monoclinic Mn2Ru5RhGa4 (Cm, No. 8) ((010) plane strained biaxially by +3%, remaining dimensions unchanged) was studied in DFT (r2SCAN) (remark: not the ground state), where its calculated bandgap equals 0.00 eV.

cubic TaRu3 (Pm-3m, No. 221) was studied in DFT (r2SCAN), where its phonon cut-off frequency ν_max equals 227 cm^-1, its ⟨ω_ph⟩ equals 149 cm^-1, its θ_D (from mean phonon frequency) equals 286 K, its largest gap in the phonon spectrum equals 0 cm^-1, its zero-point vibrational energy (ZPVE) equals 27.7 meV atom⁻¹ and its specific isochoric heat capacity c_v at T = 298 K equals 0.197 J g⁻¹ K⁻¹.

Within DFT (r2SCAN), trigonal CuHf4S8 (P3m1, No. 156) is found to have a net magnetization of 0.00 μ_B/atom.

tetragonal MnHf(AsO4)2 (I-4m2, No. 119) was studied in r2SCAN+U, where its linear pressure coefficient of E_g equals -16.9 meV/GPa, its calculated slope of E_g versus the natural logarithm of volume equals 2.73 eV, its calculated rate of change of the minimum vertical gap with the natural logarithm of volume equals 2.74 eV, its normalized volume derivative of the magnetic moment, (V/M)(dM/dV) equals 0.05 and its bulk modulus (K) equals 161 GPa.

Within DFT (r2SCAN), tetragonal AlInN2 (P-4m2, No. 115) is found to have a D_calc of 5.511 g/cm3, an average nearest-neighbor distance of 1.975 Å, an average distance from Al to its 4 nearest neighbors of 1.919 Å and an average distance from In to its 4 nearest neighbors of 2.145 Å.

orthorhombic La3Au4Ge4 (Immm, No. 71) was studied in DFT (r2SCAN), where its formation energy equals -0.83 eV atom⁻¹.

hexagonal MnO (P63/mmc, No. 194) was studied in r2SCAN+U, where its max. atomic moment equals 4.24 Bohr magnetons, its spontaneous magnetization equals 0.00 T and its ferromagnetic stabilization energy relative to the lowest competing magnetic order equals -89 meV per magnetic atom. In experiments on MnO (Fm-3m), the ordered moment is 4.79 μB (for Mn).

Within hybrid DFT (HSE06), cubic Ba4SiAs4 (P-43n, No. 218) is found to have a calculated smallest direct gap of 1.61 eV and a calculated E_g (with SOC) of 1.52 eV.

Within r2SCAN + SOC, hole transport in monoclinic CsAg(NO3)2 (C2/m, No. 12) (remark: The holes are so heavy that they may hop rather than move in bands, which the calculation assumes) is found to have a maximum power factor per unit relaxation time (PF/τ) at 300 K of 9.5 ×10¹⁰ W/(m K² s), a maximum power factor per unit relaxation time (PF/τ) at 600 K of 9.3 ×10¹⁰ W/(m K² s) and a maximum power factor per unit relaxation time (PF/τ) at 900 K of 8.2 ×10¹⁰ W/(m K² s).

Within DFT (r2SCAN), the 237Np Mössbauer spectrum of Rb2CoNp3O12 (P1) is found to have an average Mössbauer isomer shift (IS) referenced to NpAl2 of -66 mm/s.

tetragonal LaRhSbO (P4/nmm, No. 129) was studied in DFT (r2SCAN), where its rigidity modulus equals 40.2 GPa, its modulus of elasticity equals 104 GPa, its transverse contraction ratio equals 0.30, its D_calc equals 7.81 g/cm3, its bulk modulus (K) equals 83.1 GPa and its elastic anisotropy (universal index) equals 0.69.

Within DFT (r2SCAN), orthorhombic Y4Sb3Bi (Cmmm, No. 65) is found to have a cell volume per atom of 30.4 Å^3/atom.

Within r2SCAN+rVV10, BaAu2GeSe2S2 (C2) is found to have a density-of-states mass of conduction electrons of 0.49 m_e, a conduction-band effective DOS at 300 K of 8.5e+18 cm^-3, a ΔE to next CB of 1.47 eV, an effective hole mass of 0.49 m_e, a hole DOS effective mass of 0.62 m_e and a valence-band effective DOS at 300 K of 1.2e+19 cm^-3.

P on Si's site in Ag2MgSiTe4 (I-42m) was studied in r2SCAN+rVV10 with HSE06 band edges, where its zero-phonon line energy E_ZPL for capture of an electron by the defect with charge +1 equals 0.93 eV, its reorganisation energy λ for electron capture by a centre of charge +1 equals 0.18 eV, its mean phonon energy ħω for electron capture at q = +1 equals 20 meV, its lower-bound Huang-Rhys factor for capture of an electron by the defect with charge +1 equals 8.9, its classical NMP barrier (e⁻ capture, initial charge state +1) equals 0.79 eV and its free-to-bound emission peak (radiative electron capture, initial q = +1) equals 0.75 eV.

MoPt2 (Immm) was studied in BEEF-vdW, where its lowest zone-center optical phonon frequency (negative if imaginary) equals 104.0 cm^-1.

alpha-CuGaO2 was studied in r2SCAN+D4, where its cell volume per atom equals 10.8 Å^3/atom. When it is measured, the volume is 11.32 Å³/atom (diffraction).

Within hybrid DFT (HSE06), a neutral Mo vacancy in MoRu4Al3 (P4/mmm) (32-atom cell, from the pure elements) (remark: doubtful: it includes the strain energy of another functional's geometry) is found to have a defect formation enthalpy ΔH_f of 5.03 eV.

A missing selenium atom in monoclinic Mg2TeSe (Cm, No. 8) (Wyckoff position 2a (0.93, 0, 0.29)) was studied in r2SCAN+rVV10 with HSE06 band edges (remark: further charges may be stable), where its ZPL (h⁺ capture at q = +1) equals 1.51 eV, its E_rel (h⁺ capture at q = +1) equals 1.19 eV, its average phonon energy for hole capture in charge state +1 equals 19 meV, its lower limit on the Huang–Rhys factor for hole capture by a center of charge +1 equals 61.5 and its classical nonradiative hole-trapping barrier (defect charge +1 before capture) equals 0.02 eV.

Within DFT (r2SCAN), the (110) surface of SrSi2 (P4332) (ending in half a plane of Sr over SrSi2) is found to have an E_vac − E_F of 2.71 eV.

monoclinic C7H6Cu2I2N2 (P21/c, No. 14) was studied in r2SCAN+rVV10, where its shortest N–H distance equals 1.01 Å, its shortest C–H distance equals 1.08 Å, its shortest C–N distance equals 1.32 Å, its shortest Cu–N distance equals 1.98 Å and its shortest Cu–I distance equals 2.55 Å.

K2TiI4Cl2 (C2/m) was studied in r2SCAN+rVV10, where its absolute value of the nuclear quadrupole coupling constant of titanium equals 31.0 MHz, its highest zero-field quadrupole resonance frequency of the Ti nuclei equals 6.65 MHz, its V_zz at the I nucleus equals 28.2 ×10²¹ V/m², its I-site field-gradient asymmetry parameter equals 0.34, its absolute value of the nuclear quadrupole coupling constant of iodine equals 470 MHz and its highest zero-field quadrupole resonance frequency of the I nuclei equals 138 MHz.

Within r2SCAN+rVV10, monoclinic HgSn3SbAs (P21/m, No. 11) is found to have a CIELAB lightness of 92, a CIE 1976 a* coordinate of 0.00, a b* of 0.00 and a chroma (C*_ab) of 0.00.

orthorhombic La2RhIrGe4 (Amm2, No. 38) was studied in DFT (r2SCAN), where its width of the hyperbolic frequency range equals 0.00 eV and its mean interband ε″ (800–2500 nm) equals 23.

CsPuSnTe3 (P21/m) was studied in r2SCAN+rVV10, where its average Bader charge of Cs equals 0.78 e, its average Bader charge of Pu equals 1.60 e, its average Bader charge of Sn equals 0.50 e and its average Bader charge of Te equals -0.96 e.